DFT results

Calculations on CuAlGeS4 (Imma) with DFT (r2SCAN) yield a B_0 of 94 GPa. With DFT (r2SCAN), we obtain for hexagonal Pd6Sn2As (No. 189) a B_0 of 146 GPa. With DFT (PBEsol), we obtain for hexagonal YMgGe (No. 194) a B_0 of 69 GPa. With r²SCAN+U, we obtain for manganite (manganese oxyhydroxide) a B_0 of 109 GPa. As measured, it has a bulk modulus of 86 GPa (powder, synchrotron X-ray diffraction in a diamond anvil cell to 12.7 GPa).